DFT results

Task: estimate the r²SCAN + SOC result for p-type carriers in ordered MgTe$_{0.75}$Se$_{0.25}$ (space group No. 115).
Answer: absolute Seebeck coefficient S(T = 300 K) at doping level N = 1e+18 cm⁻³ 502 μV/K, absolute Seebeck coefficient S(T = 300 K) at doping level N = 1e+19 cm⁻³ 312 μV/K, absolute Seebeck coefficient S(T = 300 K) at doping level N = 1e+20 cm⁻³ 162 μV/K and absolute Seebeck coefficient S(T = 300 K) at doping level N = 1e+21 cm⁻³ 63 μV/K

Task: estimate the r²SCAN+rVV10 shifted to the HSE06 gap result for C$_{16}$H$_{13}$Cl (space group No. 2).
Answer: optical absorption edge at 1 μm⁻¹ (direct transitions only) 4.12 eV, calculated absorption edge offset above E$_{g}$ 0.11 eV, optical absorption edge at 10 μm⁻¹ (direct transitions only) 4.19 eV, α$_{dir}$(589 nm) 0.00 per μm and photovoltaic efficiency limit of a 0.5 μm film from direct optical transitions 0.0 %

Q: What does GFN1-xTB (tight binding) give for B$_{2}$NP (space group No. 122) ((001) plane strained biaxially by -1.2%)?
A: The energy relative to the unstrained structure is 4.057 meV atom⁻¹ and the mean biaxial stress (tension positive) is -6.361 GPa.

Task: estimate the DFT (r2SCAN) result for V4Mn5Ga (space group P4/mmm).
Answer: EFG V$_{zz}$ (Ga) -4.46 ×10²¹ V/m², Ga-site field-gradient asymmetry parameter 0.00, Ga quadrupolar coupling constant C$_{Q}$ (absolute value) 18.5 MHz and maximum gallium nuclear quadrupole resonance (NQR) frequency 9.23 MHz

Task: estimate the r²SCAN+rVV10 result for Ge$_{19}$As$_{17}$Se$_{31}$S$_{33}$ glass (at.%) (remark: a learned potential made the glass; this method failed its lab check; its conductivities tend to be low).
Answer: 600 K thermal conductivity by the Allen-Feldman (AF) method 0.155 W/mK

Q: What does r²SCAN+rVV10 give for Ag$_{15}$CuPt$_{8}$(021) surface (space group No. 8)?
A: The surface energy per unit area is 1.54 J/m².

Task: estimate the hybrid DFT (HSE06) result for scheelite-type calcium molybdate (space group No. 88).
Answer: calculated VBM–CBM gap 4.88 eV
When CaMoO4 (I41/a) is measured, the band gap is 4.76 eV (single crystal, optical absorption edge).

Task: estimate the DFT (r2SCAN) result for Zn$_{5}$Rh$_{6}$Nb (space group No. 65).
Answer: L* (CIELAB colour) 78, CIELAB red-green coordinate a* 0.00, b* (CIELAB color) -3 and chroma C* 3

Q: What does r²SCAN+U give for LaNiPoO6 (space group C2)?
A: The effective electron mass at 5° to the [101] direction is 1.9 m_0, the b-axis electron effective mass is 6.8 m_0 and the effective electron mass at 6° to the [10$\bar{1}$] direction is 7.0 m_0.

Q: What does r²SCAN+rVV10 with HSE06 band edges give for the Mo(110)/YAlO$_{3}$(001) interface?
A: The Φ$_{Bn}$ is 3.03 eV.

Task: estimate the hybrid DFT (HSE06) result for ZnSnB$_{2}$O$_{6}$ (space group No. 148).
Answer: calculated smallest direct gap 5.54 eV, calculated band gap with SOC 5.14 eV and calculated lowest direct energy gap with spin–orbit effects 5.54 eV

Task: estimate the hybrid DFT (HSE06) result for Mn substituting for Mo (MnMo) in dibismuth trimolybdenum dodecaoxide (space group No. 14) (4e (0.26, 0.13, 0.8)).
Answer: (3−/2−) level relative to the valence band maximum 2.23 eV and (3−/2−) level's depth below the conduction band minimum 1.46 eV